With r2SCAN+rVV10, we obtain for α-ClCs (space group Pm$\bar{3}$m, no. 221) (T = 300 K) a κ$_L$ of 1.3 W/(m·K), an isotope-pure lattice thermal conductivity (LTC) of 1.3 W/(m·K), a κ$_L$ at 100 nm grain size of 0.90 W/(m·K), a phonon thermal diffusivity of 1.1 mm²/s, a volumetric specific heat at constant volume of 1.19 MJ/(m³ K) and a C$_v$-weighted anharmonic phonon linewidth as % of frequency of 5.5. In the lab, it shows a thermal conductivity of 1 W/(m K) (300 K).
With r2SCAN+rVV10, we obtain for Ba$_2$GaInS$_5$ (space group Cmc2$_1$, no. 36) (T = 300 K) a κ$_L$ of 0.90 W/(m·K), an isotope-pure lattice thermal conductivity (LTC) of 0.90 W/(m·K), a κ$_L$ at 100 nm grain size of 0.74 W/(m·K), a phonon thermal diffusivity of 0.59 mm²/s, a volumetric specific heat at constant volume of 1.53 MJ/(m³ K) and a C$_v$-weighted anharmonic phonon linewidth as % of frequency of 6.3.
With r²SCAN, we obtain for Ag2NiGeS4 (space group P1) (at 300 K) a κ$_L$ of 0.67 W/(m·K), an isotope-pure lattice thermal conductivity (LTC) of 0.67 W/(m·K), a κ$_L$ at 100 nm grain size of 0.58 W/(m·K), a phonon thermal diffusivity of 0.37 mm²/s, a volumetric specific heat at constant volume of 1.82 MJ/(m³ K) and a C$_v$-weighted anharmonic phonon linewidth as % of frequency of 5.4.
Calculations on AlTaO4 (space group I41/a) (at 300 K) with r²SCAN yield a lattice thermal conductivity along the a axis of 9.4 W/(m·K), a LTC along the b-axis of 9.4 W/(m·K) and a c-axis phonon thermal conductivity k$_{ph}$ of 7.3 W/(m·K). As measured, AlTaO4 (C2/m) has a thermal conductivity of 3.9 W/(m K) (polycrystal, 94.5% dense, 298 K, laser flash with DSC heat capacity).
With r²SCAN, we obtain for AuCrSe4 (space group P2/m) (at 600 K) a κ$_L$ of 5.5 W/(m·K), an isotope-pure lattice thermal conductivity (LTC) of 5.6 W/(m·K), a κ$_L$ at 100 nm grain size of 4.0 W/(m·K), a phonon thermal diffusivity of 3.1 mm²/s, a volumetric specific heat at constant volume of 1.80 MJ/(m³ K) and a C$_v$-weighted anharmonic phonon linewidth as % of frequency of 1.7.
Calculations on O$_6$Sr$_3$W (space group P2$_1$/c, no. 14) (T = 300 K) with r²SCAN yield a lattice thermal conductivity along the a axis of 1.6 W/(m·K), a LTC along the b-axis of 1.6 W/(m·K) and a c-axis phonon thermal conductivity k$_{ph}$ of 1.6 W/(m·K).
With r²SCAN, we obtain for AlAsO$_4$ (space group Cmmm, no. 65) (T = 300 K) a κ$_L$ of 50 W/(m·K), an isotope-pure lattice thermal conductivity (LTC) of 50 W/(m·K), a κ$_L$ at 100 nm grain size of 26 W/(m·K), a phonon thermal diffusivity of 17 mm²/s, a volumetric specific heat at constant volume of 2.98 MJ/(m³ K) and a C$_v$-weighted anharmonic phonon linewidth as % of frequency of 0.80.
Calculations on GeMg$_2$Se$_4$ (space group I$\bar{4}$2m, no. 121) (T = 600 K) with r2SCAN+rVV10 yield a κ$_L$ of 1.9 W/(m·K), an isotope-pure lattice thermal conductivity (LTC) of 1.9 W/(m·K), a κ$_L$ at 100 nm grain size of 1.5 W/(m·K), a phonon thermal diffusivity of 1.3 mm²/s, a volumetric specific heat at constant volume of 1.50 MJ/(m³ K) and a C$_v$-weighted anharmonic phonon linewidth as % of frequency of 2.9.
With r2SCAN+U, we obtain for FO$_2$W (space group C2/c, no. 15) (T = 600 K) a κ$_L$ of 5.6 W/(m·K), an isotope-pure lattice thermal conductivity (LTC) of 5.6 W/(m·K), a κ$_L$ at 100 nm grain size of 5.3 W/(m·K), a phonon thermal diffusivity of 2.2 mm²/s, a volumetric specific heat at constant volume of 2.59 MJ/(m³ K) and a C$_v$-weighted anharmonic phonon linewidth as % of frequency of 5.4.
Calculations on HISr (space group P4/nmm, no. 129) (T = 300 K) with r2SCAN+rVV10 yield a κ$_L$ of 2.6 W/(m·K), an isotope-pure lattice thermal conductivity (LTC) of 2.6 W/(m·K), a κ$_L$ at 100 nm grain size of 2.1 W/(m·K), a phonon thermal diffusivity of 2.2 mm²/s, a volumetric specific heat at constant volume of 1.21 MJ/(m³ K) and a C$_v$-weighted anharmonic phonon linewidth as % of frequency of 2.8.
With r2SCAN+rVV10, we obtain for PdSe$_3$Si (space group C2/m, no. 12) (T = 300 K) a κ$_L$ of 8.7 W/(m·K), an isotope-pure lattice thermal conductivity (LTC) of 9.2 W/(m·K), a κ$_L$ at 100 nm grain size of 5.6 W/(m·K), a phonon thermal diffusivity of 5.5 mm²/s, a volumetric specific heat at constant volume of 1.58 MJ/(m³ K) and a C$_v$-weighted anharmonic phonon linewidth as % of frequency of 0.73.
Calculations on AlO$_6$WY (space group P$\bar{3}$1c, no. 163) (T = 300 K) with r²SCAN yield a κ$_L$ of 6.7 W/(m·K), an isotope-pure lattice thermal conductivity (LTC) of 6.7 W/(m·K), a κ$_L$ at 100 nm grain size of 4.5 W/(m·K), a phonon thermal diffusivity of 2.6 mm²/s, a volumetric specific heat at constant volume of 2.55 MJ/(m³ K) and a C$_v$-weighted anharmonic phonon linewidth as % of frequency of 2.0.
With r²SCAN, we obtain for F$_2$OSeSm$_2$ (space group P6$_3$/m, no. 176) (T = 300 K) a lattice thermal conductivity along the a axis of 2.1 W/(m·K), a LTC along the b-axis of 2.1 W/(m·K) and a c-axis phonon thermal conductivity k$_{ph}$ of 6.5 W/(m·K).
Calculations on SrAl2Te2Se2 (space group Cccm) (at 300 K) with r2SCAN+rVV10 yield a lattice thermal conductivity along the a axis of 1.9 W/(m·K), a LTC along the b-axis of 0.85 W/(m·K) and a c-axis phonon thermal conductivity k$_{ph}$ of 0.81 W/(m·K).
Calculations on FeNiO$_6$Te (space group P4$_2$nm, no. 102) (T = 300 K) with r2SCAN+U yield a lattice thermal conductivity along the a axis of 12 W/(m·K), a LTC along the b-axis of 12 W/(m·K) and a c-axis phonon thermal conductivity k$_{ph}$ of 14 W/(m·K).
With r²SCAN, we obtain for B$_2$BaGeO$_6$ (space group R$\bar{3}$, no. 148) (T = 300 K) a κ$_L$ of 6.4 W/(m·K), an isotope-pure lattice thermal conductivity (LTC) of 6.5 W/(m·K), a κ$_L$ at 100 nm grain size of 4.3 W/(m·K), a phonon thermal diffusivity of 2.9 mm²/s, a volumetric specific heat at constant volume of 2.22 MJ/(m³ K) and a C$_v$-weighted anharmonic phonon linewidth as % of frequency of 1.7.